magnesium orthogermanate (Mg₂GeO₄) (C2/m), on the lattice of Mg2SnO4 | TPSS (remark: doubtful: a control may not isolate what it is meant to, or may not be quite as described) | threshold energy for strong absorption (10 per micrometer): 4.186 eV | optical reflectance for 589 nm light: 9.898 % | real refractive index (589 nm): 1.918 | real refractive index (193 nm): 2.184 | k at 193 nm: 0.471; vs experiment: unstrained Mg2GeO4 (Fd-3m): refractive index = 1.769 (powder, at 589 nm, grain immersion in white light)